Simulation summary

Calculations on Zn_In (site 2 of 2) in monoclinic In₂Ga₃As₅ in Cm, no. 8 (1 of 6 replaced) with DFT (r2SCAN) yield a lattice constant a of 7.105 Å, a lattice constant b of 4.105 Å, a lattice constant c of 16.98 Å, a mean distance from the doped site to its 4 nearest neighbours of 2.430 Å and a change in volume per atom of -1.996 %.

With DFT-PBEsol, we obtain for cubic NaLi₂Sb in Fm3̄m, no. 225 a lattice constant a of 6.777 Å, a density of 3.385 g/cm³, a mean distance to the nearest neighbour of 2.935 Å, a shortest distance from Sb to its first shell of neighbours of 2.935 Å and a longest distance from Sb to its first shell of neighbours of 2.935 Å.

Calculations on beta-cristobalite SiO₂ in I4̄2d, no. 122 (-2% axial strain in the [001] direction) with DFT-PBEsol yield a lattice constant a of 5.033 Å, a lattice constant c of 7.205 Å, a density of 2.187 g/cm³, a mean distance to the nearest neighbour of 1.620 Å, a shortest distance from O to its first shell of neighbours of 1.620 Å and a longest distance from O to its first shell of neighbours of 1.620 Å. As measured, unstrained SiO2 (amorphous, fused quartz) has a density of 2200 kg/m³, or 2.2 g/cm³ (298 K). As measured, unstrained SiO2 (β-cristobalite, I-42d) has a = 5.07, c = 7.17 Å.

Calculations on trigonal Ru₂Ir in P3̄m1, no. 164 with DFT-PBEsol yield a lattice constant a of 2.677 Å, a lattice constant c of 6.568 Å, a density of 16.06 g/cm³ and a mean distance to the nearest neighbour of 2.645 Å.

Calculations on tetragonal KMgBi in P4/nmm, no. 129 with DFT (r2SCAN) yield a lattice constant a of 4.894 Å, a lattice constant c of 8.409 Å, a density of 4.491 g/cm³ and a mean distance to the nearest neighbour of 3.216 Å. Experimentally, it has a = 4.881, c = 8.377 Å (295 K, powder X-ray diffraction).

Calculations on KMgH3 in Pm-3m (-0.75% uniaxial strain along [111]) with DFT-PBEsol yield a lattice constant a of 3.962 Å, a density of 1.774 g/cm³, a mean distance to the nearest neighbour of 2.143 Å, a shortest distance from Mg to its first shell of neighbours of 1.981 Å, a longest distance from Mg to its first shell of neighbours of 1.981 Å and a mean transverse strain of 0.124 %. Experiment gives unstrained KMgH3 (Pm-3m) a = 4.01 Å (20 K, low-temperature X-ray powder diffraction).

Calculations on an ultrathin sheet of InSbSe₂Te (two monolayers in the same orientation, tellurium above selenium) with PBE+D3(BJ) yield a lattice constant a of 4.054 Å, a mean distance to the nearest neighbour of 2.843 Å, a height between the outermost atoms of 17.11 Å and a spacing of the two layers' centres of 10.37 Å.

Calculations on W2MoCrN4 in P3m1 with DFT-PBE (remark: doubtful) yield a lattice constant a of 2.843 Å and a lattice constant c of 11.18 Å.